Calculated properties

We ran HSE06 on substitutional chlorine on the oxygen site in monoclinic Lu2Ti4O11 [C2/c] (8f site, fractional coordinates 0.22, 0.15, 0.79) (remark: further charges may be stable) and found that its donor level (+1/0) above E_v is 3.94 eV and its donor level (+1/0) below E_c is 0.87 eV.

When La2TiPd9 [P4/mmm] is calculated with r2SCAN, the reflectivity (450 nm) is 54 %, the reflectivity (550 nm) is 51 %, the reflectivity (633 nm) is 51 % and the reflectivity (650 nm) is 51 %.

We ran r2SCAN on rhombohedral Y6SeO12 [R-3] (at 300 kelvin) and found that its intragrain lattice thermal conductivity along a for a grain size of 100 nm is 3.6 W/(m K), its phonon thermal conductivity in the b direction inside one 100 nm grain is 3.6 W/(m K) and its lattice thermal conductivity κ_L of an individual 100 nm crystallite along the c axis is 4.3 W/(m K).

We ran PET-OMat-S (machine-learned potential) on tetragonal Cu4MnSe4 [I-42m] and found that its lowest ω_opt(Γ) (< 0 if imaginary) is 63.13 cm-1.

We ran r²SCAN+U on rhombohedral FeRhF6 [R-3] and found that its average net Bader charge per Fe atom is 2.15 e, its average net Bader charge per Rh atom is 1.76 e and its average net Bader charge per F atom is -0.65 e.

When hole carriers in rhombohedral Ba3La4O9 [R3] is calculated with HSE06 + SOC, the S (600 K, doping 1e+18 cm⁻³) is 761 μV/K, the S (600 K, doping 1e+19 cm⁻³) is 563 μV/K, the S (600 K, doping 1e+20 cm⁻³) is 365 μV/K and the S (600 K, doping 1e+21 cm⁻³) is 171 μV/K.

When tetragonal Ba2OTe [P4/nmm] is calculated with HSE06+D3, the computed E_gap is 2.53 eV. Experimentally, Ba2OTe (P4/nmm) has a band gap of 2.93 eV (single crystal, optical absorption edge).

We ran r²SCAN+rVV10 on orthorhombic Y3BiTe [Pnma] and found that its computed band gap in the presence of spin-orbit coupling is 0.00 eV.